Computed values

AlMg in I4$_{1}$/a, #88 was studied in r²SCAN, where its avg. Bader charge (Mg) equals 1.47 e and its avg. Bader charge (Al) equals -1.47 e. Within r²SCAN, Zn$_{11}$AgCa in C2/m, #12 is found to have a ratio of absorption cross-section to particle volume for a small sphere suspended in water at wavelengths of 400 to 700 nm of 10 μm²/μm³ and a ratio of absorption cross-section to particle volume for a small sphere suspended in water at wavelengths of 700 to 1350 nm of 2.7 μm²/μm³. HgHfF6 in R-3 was studied in HSE06, where its calculated direct gap E$_{g}$^dir equals 6.26 eV, its calculated E$_{g}$ (with SOC) equals 5.52 eV and its calculated minimum direct band gap with spin-orbit coupling equals 6.11 eV. RhCuTe4 in P2/m was studied in r²SCAN, where its atomic volume equals 25.7 Å3/atom. In experiments on TaYN2O (alloy, Pnma), the band gap is 2.1 eV (diffuse reflectance). Within HSE12, TaYN$_{2}$O in P4mm, #99 is found to have a calculated E$_{g}$ (direct) of 2.929 eV. FeHf$_{2}$Ge in Cmcm, #63 was studied in MACE-MPA-0 (machine-learned potential), where its wavenumber of the lowest-lying optical phonon at the Brillouin zone centre (negative if imaginary) equals 54.70 cm⁻¹. Within PBEsol, In$_{2}$AuAg in Pmc2$_{1}$, #26 (1:1 superlattice) is found to have a mean density of states in a window of roughly ±0.4 eV centred on E$_{F}$ of 0.317 states/eV per atom and a highest zone-center phonon frequency of the computed cell of 158.1 cm⁻¹. Within r2SCAN+rVV10, Pb2BiTe4 in R-3m is found to have a mass per unit volume of 7.77 g/cm3, an E$_{hull}$ (compound itself excluded from the hull) of 77 meV/atom, a cohesive energy per atom of 2.98 eV/atom and a total density of states (TDOS) at E$_{F}$ of 0.50 per eV per atom.